r2SCAN run on cubic LuAg2Cd (No. 225) finished: net magnetization = 0.0 μB/atom
r2SCAN run on hexagonal GdRu3B2 (No. 191) finished: net magnetization = 1.1 μB/atom
r2SCAN+U run on trigonal Fe3Sc2GaO9 (No. 165) finished: net magnetization = 0.0 μB/atom
HSE06 run on tetragonal SrLa2Te4 (No. 122) finished: net magnetization = 0.0 μB/atom
r2SCAN run on ScRuSn2 (Cmce) finished: net magnetization = 0.0 μB/atom
r2SCAN+rVV10 run on CsHgBrCl2 (P4/mmm) finished: net magnetization = 0.0 μB/atom
PBEsol run on cubic Rh3In5Te2 (No. 217) finished: net magnetization = 0.0 μB/atom
r2SCAN run on tetragonal Pd3Pt12Ga (No. 123) finished: net magnetization = 0.0 μB/atom
r2SCAN+rVV10 run on tetragonal Hf4AlSi (No. 97) finished: net magnetization = 0.0 μB/atom
PBEsol run on tetragonal MnW3Co8 (No. 115), on the lattice of NbW3Co8 finished: net magnetization = 0.7 μB/atom
r2SCAN+rVV10 run on monoclinic C5H5CoN7O2 (No. 14) finished: net magnetization = 0.1 μB/atom
HSE06 run on trigonal LiCaCrF6 (No. 163) (remark: the magnetic order is undecided) finished: net magnetization = 0.3 μB/atom
PBEsol run on tetragonal CrCu2ScN (No. 123) (remark: doubtful: a reported test of magnetic order or of stability may not show what is said of it) finished: net magnetization = 0.2 μB/atom
PBE run on cubic GdPd3 (No. 221) (remark: in its own antiferromagnetic order) finished: net magnetization = 0.0 μB/atom [observed: saturation moment per atom = 1.75 μB (cubic AuCu3 type, 1.8 K, isothermal magnetisation)]
r2SCAN run on Sr2ZnTaO6 (P21/c) finished: net magnetization = 0.1 μB/atom
r2SCAN+U run on FePdF4 (C2/m) finished: net magnetization = 0.0 μB/atom